Compound & Symmetry & Case & Theory & Remark & Result & expt. \\
\hline
Ta$_{2}$O$_{5}$ & Pmmm & - & hybrid DFT (HSE06) & - & calculated smallest direct gap 2.36 eV & Ta2O5 (Amm2): band gap = 4.0 eV (powder, diffuse reflectance) \\
ordered GeS$_{0.5}$Se$_{0.5}$ & Pmc2$_{1}$ & nanosheet, N = 2 layers & HSE06@PBE & - & calculated VBM–CBM gap 1.66 eV & bulk GeS0.5Se0.5 (alloy, Pnma): band gap = 1.38 eV (polarised absorption and photoreflectance) \\
PrNiH3 & Cmcm & - & DFT (r2SCAN) & 4f moments left out & maximum magnetic moment on an individual atom 0.71 μB; magnetic polarization J 0.18 T; modulus of the electron spin polarization P(E$_{F}$) 13 %; magnetic energy difference ΔE = E$_{other}$ − E$_{FM}$ (lowest-energy other order) 7 meV per magnetic atom & - \\
(SOCl2)2(Cl2) & P2/c & - & r2SCAN+D4 & - & energy relative to the most stable decomposition products 16 meV atom⁻¹ & - \\
Ti$_{4}$RuB$_{2}$As & I4/mcm & - & the RPA on formation and cohesion (on PBEsol's orbitals) & - & cohesive energy in the random-phase approximation 5.60 eV per atom & - \\
CsZrBrCl$_{6}$ & P$\bar{1}$ & - & r2SCAN+rVV10 & - & formation energy per atom -1.77 eV per atom & - \\
Ca$_{2}$GeSiN$_{4}$ & Pbca & - & DFT (r2SCAN) & - & total magnetic moment per atom 0.00 Bohr magnetons per atom & - \\
KAuZn$_{2}$ & R$\bar{3}$m & - & DFT (PBEsol) & - & intrinsic resistivity at 300 K 15.4 micro-ohm cm & - \\
Fe$_{2}$VAl & Fm$\bar{3}$m & - & PBEsol, fully quasi-harmonic & - & average linear CTE at 300 K from full quasi-harmonic PBEsol calculations 7.6 ppm/°C & - \\
cubic BAs & - & - & DFT (LDA) & - & hole effective mass m$_{h}$* harmonically averaged over directions 0.241 mₑ & - \\
ordered GeAs$_{0.5}$P$_{1.5}$ & Pnma & - & DFT (r2SCAN) & - & crystal density 3.73 g cm⁻³; E$_{coh}$ per atom 3.49 eV per atom & - \\
Y$_{2}$C & R$\bar{3}$m & -3% biaxial strain parallel to (0001), zero out-of-plane strain & PET-MAD-S 1.6 (machine-learned potential) & - & strain energy 22.09 meV atom⁻¹; average in-plane stress (σ$_{xx}$ + σ$_{yy}$)/2 (tensile > 0) -5.491 GPa & - \\
Co$_{2}$(PO$_{4}$)(OH) & Cc & - & DFT (r2SCAN) & - & energy relative to the most stable decomposition products 56 meV atom⁻¹ & - \\
2H-SiC & P6$_{3}$mc & +3% isotropic strain within the (0001) plane & GFN1-xTB (tight binding) & - & strain energy 29.40 meV atom⁻¹; average in-plane stress (σ$_{xx}$ + σ$_{yy}$)/2 (tensile > 0) 13.18 GPa & - \\
CaAl2Si2-type BaMg$_{2}$As$_{2}$ & - & - & GW (G0W0@PBEsol) & - & calculated min. direct gap 2.235 eV & - \\
AlB2-type NbB2 & P6/mmm & -1% uniaxial strain along [11-20] & DFT (PBE) & - & density of electronic states g(E) within roughly 0.2 eV on either side of the Fermi level 0.339 states/eV per atom; mean magnitude of the group velocity on the Fermi surface 8.333 10⁵ m/s & - \\
YCuTe2 & P3m1 & - & r2SCAN+rVV10 & - & crystal density 6.10 g cm⁻³; energy relative to the most stable decomposition products 29 meV atom⁻¹; E$_{coh}$ per atom 4.42 eV per atom & - \\
Pt$_{3}$Se$_{4}$Te$_{2}$ & - & nanosheet, parallel bilayer, Se-on-Te stacking & PBE+D3(BJ) & - & bilayer E$_{bind}$ per unit area 0.813 J m⁻² & - \\
ThB$_{2}$C & Pmma & - & DFT (PBEsol) & - & phonon-limited resistivity along the most conductive direction at 300 K 12.79 micro-ohm cm; ratio of the largest to the smallest principal resistivity 1.46; phonon-limited electrical resistivity at 77 K from the Ziman formula 1.14 micro-ohm cm; phonon-limited temperature coefficient of resistivity α (300 K) 0.497 % per K; Drude scattering time τ at 300 K 22.2 fs; Drude plasma frequency ω$_{p}$ from PBEsol 3.74 eV & - \\
β-SrCN$_{2}$ & - & +0.8% isotropic strain within the (0001) plane & HSE06@PBE & - & calculated min. direct gap 5.349 eV & - \\
CsBi$_{5}$Te$_{8}$ & C2/m & - & r2SCAN+rVV10 & - & average volume per atom 38.0 Å3/atom & - \\
TiVP & Pnma & - & DFT (r2SCAN) & - & rigidity modulus 126 GPa; tensile modulus 311 GPa & - \\
ordered Ba$_{0.2}$Sr$_{0.8}$O & I4/mmm & - & r2SCAN+rVV10 & - & total magnetic moment per atom 0.00 Bohr magnetons per atom & - \\
Ba$_{2}$InSbO$_{6}$ & Fm$\bar{3}$m & - & DFT (PBE) & - & average volume per atom 14.7 Å3/atom & - \\